Compound & Symmetry & System & Theory & Remark & Result & expt. \\
\hline
Al$_{4}$ScCuO$_{8}$ & R3m & - & r2SCAN & - & frequency of the lowest Γ-point optical mode (negative values denote imaginary frequencies) 88.24 cm-1 & - \\
wurtz-stannite FeCu$_{2}$SiS$_{4}$ & - & at 300 K & r2SCAN & - & 100 × F$_{cubic}$/F$_{harmonic}$ at classical thermal displacements 20; % of heat-carrying phonon scattering from 4ph processes 11; coherence contribution to lattice thermal conductivity in percent 3 & - \\
Sn$_{2}$Ga$_{3}$CoY$_{3}$ & P-62m & - & r2SCAN & - & ε$_{1}$ at 633 nm 11; ε″(633 nm) 25 & - \\
crystalline Mo$_{3}$AlN$_{4}$/a-Al$_{2}$O$_{3}$ gate stack & - & - & r2SCAN with HSE06 band edges & a learned potential made the glass; doubtful & E$_{F}$ − E$_{v}$ at the interface 5.047 eV & - \\
ilmenite-type MgGeO3 & R-3 & - & rigid-ion Morse (force field) & - & mean atomic volume 9.9 A^3/atom & volume = 9.67 Å³/atom (diffraction) \\
Ni$_{5}$Au$_{2}$Rh$_{4}$ & P-1 & - & HISS & - & net magnetic moment μ 0.85 μB per atom & - \\
SnCd$_{2}$GeAs$_{4}$ & I-4 & - & r2SCAN with spin–orbit coupling & The undoped crystal's own electrons and holes change the coefficient by 10 μV/K or more up to 10¹⁸ per cm³ at 300 K, up to 10¹⁹ at 600 K and up to 10²⁰ at 900 K, and the second set's often at heavier doping and lower temperature too. Those values, of which some even have their sign reversed, hang on the gap, and on giving electrons and holes the same relaxation time. r2SCAN usually makes a gap too narrow. HSE06 gives these bands a gap of 0.39 eV & Seebeck coefficient S (undoped, DOS scattering, 300 K) -69 μV/K; Seebeck coefficient S (undoped, DOS scattering, 600 K) -27 μV/K; Seebeck coefficient S (undoped, DOS scattering, 900 K) -20 μV/K & - \\
Y6InGe2Te3 & C2/m & - & r2SCAN+rVV10 & - & L* 65; a* (CIELAB colour) 2; CIELAB b* 0.00; chroma C* 2 & - \\
discandium trisulfide & C2/m & - & HSE06 & - & mass density 2.87 g/cm^3; decomposition energy (negative if stable) 42 meV atom⁻¹ & Sc2S3 (Fddd): density = 2.897 g/cm³ (pycnometry) \\
Ag6GaSn & P4/mmm & - & r2SCAN & - & electron occupation of the 5s subshell per tin atom 1.7; occupied Sn 5s band center relative to the Fermi level -7.41 eV; electron occupation of the 5p subshell per tin atom 3.1; occupied Sn 5p band center relative to the Fermi level -3.33 eV & - \\
C$_{19}$H$_{11}$Br$_{2}$NO & P-1 & - & r2SCAN+rVV10 shifted to the HSE06 gap & - & E$_{onset}$ (direct absorption, α = 1/μm) 3.54 eV; calculated blueshift of the absorption onset from the bandgap 0.08 eV; E$_{onset}$ (direct absorption, α = 10/μm) 3.72 eV; direct optical absorption coefficient α at λ = 589 nm 0.00 per μm; ideal solar cell efficiency η (thickness L = 0.5 μm, direct absorption) 1.1 % & - \\
TaV5W6 & Immm & (001) surface, 19.6 Å film & r2SCAN & - & average nearest-neighbor distance 2.633 Å; z$_{max}$ − z$_{min}$ of the slab's atomic positions 17.48 Å; minimum atomic pair distance r$_{min}$ 2.579 Å & - \\
Al$_{5}$RhNiSr & Imm2 & - & r2SCAN & - & spectral width of the indefinite-permittivity range 0.00 eV; avg. Im ε$_{inter}$ for λ from 800 to 2500 nm 37 & - \\
Cu$_{2}$BiBr$_{6}$ & P-1 & - & r2SCAN+U+rVV10 & - & mean atomic volume 29.2 A^3/atom & - \\
ZrB$_{12}$(111)/BaAl$_{2}$O$_{4}$(0001) interface & - & - & r2SCAN+rVV10 & - & smallest cross-interface atomic separation 1.57 Å; interfacial dipole 3.35 eV & - \\
Cs2KLi2I5 & Pnma & compare: mixture & LDA against the same mixture relaxed again & - & LDA decomposition energy (compound minus competing-phase mixture) 22 meV atom⁻¹ & - \\
Zn3TeSe2 & I-4m2 & light: lamp, lifetime: 1, gap: HSE06, bands: semilocal & HSE06, with r2SCAN's spin-orbit correction & - & calculated absorber band gap in the cell 1.90 eV & - \\
Pt$_{3}$Ni$_{3}$V & P6$_{3}$/m & - & r2SCAN with spin–orbit coupling & - & total spin magnetisation (μ₀M_spin) 0.27 T & - \\
W4Mo4SeSTe14 & P1 & - & r2SCAN+rVV10 & - & reciprocal of the direction-averaged inverse hole effective mass 1.829 m_0; enthalpy of mixing ΔH$_{mix}$ from the Cm end members W$_{2}$Mo$_{2}$SeTe$_{7}$ and W$_{2}$Mo$_{2}$STe$_{7}$ -0.517 meV atom⁻¹ & - \\
thortveitite-type scandium digermanate & C2/m & - & r2SCAN0 & - & total (electronic + ionic) dielectric constant 13.4 & - \\
Ca2CuO2Cl2 & I4/mmm & - & LAK & - & DOS within ~0.2 eV of E$_{F}$ 0.120 states/eV per atom & - \\
Pd$_{2}$CoTe$_{2}$ & Ibam & - & r2SCAN & - & average on-site IFC (Co) 173 N/m; average on-site IFC (Pd) 74 N/m; average on-site IFC (Te) 150 N/m & - \\
PtPd$_{3}$Ge$_{4}$ & Pm & - & r2SCAN & - & N(E$_{F}$) with SOC 0.27 per eV per atom & - \\
(010)-oriented In$_{2}$Cu$_{2}$Sb surface & C2/m & 11.5 Å film & BEEF-vdW & - & DOS within ~0.2 eV of E$_{F}$ 0.368 states/eV per atom & - \\